First-principles data

Within SCAN, Mg<sub>3</sub>VRh<sub>4</sub> in R-3m (remark: doubtful: it includes the strain energy of another functional's geometry) is found to have a formation enthalpy of -0.62 eV/atom.
Within hybrid DFT (HSE06), AgNiP in F-43m (remark: doubtful: it includes the strain energy of another functional's geometry) is found to have a formation enthalpy of 0.14 eV/atom.
In<sub>5</sub>P<sub>3</sub>Sb<sub>2</sub> in R3m was studied in DFT-PBEsol, where its formation enthalpy equals -0.10 eV/atom.
Within hybrid DFT (HSE06), YGa<sub>2</sub>AlN<sub>4</sub> in Pmm2 is found to have a formation enthalpy of -0.91 eV/atom.
Within r²SCAN+rVV10, In<sub>2</sub>Te<sub>5</sub> (diindium pentatelluride) in C2/m is found to have a formation enthalpy of -0.30 eV/atom. In experiments on In2Te5 (phase not stated), the formation enthalpy is -191.7 kJ/mol, or -0.2838 eV/atom.
Within DFT (r2SCAN), EuAlB<sub>3</sub>O<sub>7</sub> in Cmme is found to have a formation enthalpy of -2.93 eV/atom.
KCu<sub>4</sub>MgV<sub>3</sub>O<sub>13</sub> in P2<sub>1</sub>/m was studied in DFT (r2SCAN), where its formation enthalpy equals -1.95 eV/atom.
Sc<sub>3</sub>ZrO in Pm-3m was studied in hybrid DFT (HSE06) (remark: doubtful: it includes the strain energy of another functional's geometry), where its formation enthalpy equals -1.10 eV/atom.
Within revTPSS, α-niobium dioxide is found to have a formation enthalpy of -2.52 eV/atom. As measured, it has a formation enthalpy of -190 kcal/mol (298 K).
Within vdW-DF-cx, RuO2 in Pa-3 is found to have a formation enthalpy of -1.10 eV/atom. As measured, RuO2 (P42/mnm) has a formation enthalpy of -72.8 kcal/mol (298 K).
Rh2ZnIn in P4/mmm was studied in PET-MAD-S 1.6 (machine-learned potential), where its formation enthalpy equals -0.51 eV/atom.
Ba<sub>2</sub>CdF<sub>6</sub> in P-3m1 was studied in DFT-PBEsol, where its formation enthalpy equals -3.27 eV/atom.
Within r²SCAN+rVV10, Cs<sub>2</sub>AgCmI<sub>6</sub> in Fm-3m is found to have a formation enthalpy of -1.40 eV/atom.
Within hybrid DFT (HSE06), Mo<sub>3</sub>Cu<sub>2</sub>Al<sub>3</sub> in P3m1 (remark: doubtful: it includes the strain energy of another functional's geometry) is found to have a formation enthalpy of 0.08 eV/atom.
Within DFT (r2SCAN), K4N8U3Zn in R-3m is found to have a formation enthalpy of -0.91 eV/atom.
Within DFT (r2SCAN), Pb<sub>2</sub>SeS<sub>3</sub> in Cmmm is found to have a formation enthalpy of -0.41 eV/atom.
Ti<sub>15</sub>Ga<sub>5</sub>Sn<sub>4</sub> in I4/mcm was studied in DFT (r2SCAN), where its formation enthalpy equals -0.47 eV/atom.
Ta<sub>3</sub>VIr<sub>2</sub> in Fmm2 was studied in DFT (LDA) (remark: doubtful: it includes the strain energy of another functional's geometry), where its formation enthalpy equals -0.28 eV/atom.
Hf<sub>2</sub>Ti<sub>2</sub>N<sub>4</sub>SO in Amm2 was studied in SevenNet-0 (machine-learned potential), where its formation enthalpy equals -1.72 eV/atom.
ilmenite-type cobalt(II) titanate was studied in DFT-PBEsol, where its formation enthalpy equals -2.14 eV/atom. Measurements on CoTiO3 (R-3) find a formation enthalpy of -1208 kJ/mol, or -2.503 eV/atom (298 K, Kubaschewski's thermochemical tables).
Within DFT (r2SCAN), Cu<sub>9</sub>Al<sub>3</sub>Sn in P-43m is found to have a formation enthalpy of -0.13 eV/atom.
TaV<sub>2</sub>Mo<sub>5</sub> in I4/mmm was studied in DFT (r2SCAN), where its formation enthalpy equals -0.12 eV/atom.
Y(OH)<sub>2</sub>Cl in P2<sub>1</sub>/m was studied in r²SCAN+rVV10, where its formation enthalpy equals -2.36 eV/atom.
Ta<sub>2</sub>Cr<sub>3</sub>Si in P6<sub>3</sub>/mmc was studied in DFT-PBEsol, where its formation enthalpy equals -0.41 eV/atom.